r²SCAN+D3(BJ) predicts that monoclinic PtTaS2Se2 (space group C2/m) has a volume of 21.1 Å³/atom.

PET-OMat-S (machine-learned potential) predicts that MgSbSe2Br (space group C2/m) has a volume of 27.4 Å³/atom.

r²SCAN+rVV10 gives NiBSb2 (space group P-1) a volume of 19.2 Å³/atom.

r2SCAN gives SrSiO3 (space group Pm-3m) (-1% biaxial strain in the (001) plane) a volume of 9.7 Å³/atom. Experiment gives unstrained SrSiO3 (C2/c) a volume of 14.92 Å³/atom (293 K, diffraction).

r2SCAN predicts that trigonal YHf2N3 (space group P-3m1) has a volume of 12.4 Å³/atom.

PET-OMat-S (machine-learned potential) predicts that hexagonal ZrWN2 (space group P-6) has a volume of 11.9 Å³/atom.

r²SCAN+U predicts that CaMn3O6 (space group P21/c) has a volume of 10.9 Å³/atom. As measured, CaMn3O6 (P21/c) has a volume of 10.85 Å³/atom (diffraction).

PBEsol gives monoclinic La4N2O3 (space group C2/m) a volume of 18.8 Å³/atom.

r2SCAN gives monoclinic Pt5Ga (space group C2/m) a volume of 15.1 Å³/atom.

r²SCAN+U gives triclinic HgMnO3 (space group P-1) a volume of 12.0 Å³/atom.

r²SCAN+rVV10 predicts that orthorhombic RbK2GaSb2 (space group Ibam) has a volume of 38.6 Å³/atom.

r²SCAN+rVV10 predicts that orthorhombic RbAgCdSe2 (space group Cmme) has a volume of 28.6 Å³/atom.

r²SCAN+D4 predicts that Bi2O2Se (space group I4/mmm) has a volume of 18.4 Å³/atom. Experiment gives Bi2O2Se (I4/mmm) a volume of 18.49 Å³/atom (diffraction).

HISS predicts that MnIn (space group P4/mmm) (remark: doubtful) has a volume of 20.6 Å³/atom.

r2SCAN predicts that UFeSi (space group Pnma) has a volume of 16.6 Å³/atom. Experiment gives it a volume of 16.23 Å³/atom (diffraction).

rev-vdW-DF2 gives tetragonal Cs4O (space group I4_1/amd) a volume of 76.9 Å³/atom.

PET-OMat-S (machine-learned potential) gives tetragonal PdIn5 (space group P4/mmm) (+0.75% [110] uniaxial strain) a volume of 27.0 Å³/atom.

r²SCAN+rVV10 gives BaGa2BiAs (space group P21/m) a volume of 29.1 Å³/atom.

r²SCAN+rVV10 gives monoclinic CuZnCoFeS4 (space group P2) a volume of 18.1 Å³/atom.

r²SCAN+rVV10 gives monoclinic Sn4SeS5 (space group Pm) a volume of 23.6 Å³/atom.

r2SCAN predicts that Fe5Rh6Zn (space group Immm) has a volume of 13.4 Å³/atom.

r2SCAN predicts that orthorhombic Ir2Ga3 (space group Pbcn) has a volume of 15.6 Å³/atom.

GFN1-xTB (tight binding) gives monoclinic WMoSSe3 (space group P2_1/m) (at a pressure of 0.5 GPa) (remark: doubtful: it relaxed to a cell whose proportions differ from the given one's by over 8%) a volume of 18.6 Å³/atom.

PBEsol gives zincblende ZnS (space group F-43m) a volume of 19.2 Å³/atom. As measured, ZnS (F-43m) has a volume of 19.84 Å³/atom (diffraction).

r²SCAN+rVV10 gives Na2SnCl6 (space group P21/c) a volume of 24.1 Å³/atom.

HSEsol gives tetragonal TiRu5Si4 (space group P4/mmm) a volume of 12.4 Å³/atom.

r2SCAN predicts that rhombohedral Pa2PoO7 (space group R-3m) has a volume of 13.5 Å³/atom.

PET-OMAD-S+D3(BJ) (machine-learned potential) gives SiHBr3 (space group P63) (at 2 GPa) a volume of 23.2 Å³/atom.

r2SCAN gives monoclinic HfTi3N2 (space group C2/m) a volume of 13.2 Å³/atom.

PBEsol predicts that monoclinic IrRu (space group C2/m) has a volume of 13.7 Å³/atom.

r2SCAN predicts that orthorhombic LuRhIn (space group Pnma) has a volume of 20.3 Å³/atom. Measurements on it find a volume of 20.16 Å³/atom (diffraction).

r2SCAN gives monoclinic NaAg(CN)2 (space group C2/c) a volume of 17.1 Å³/atom. When it is measured, the volume is 17.61 Å³/atom (diffraction).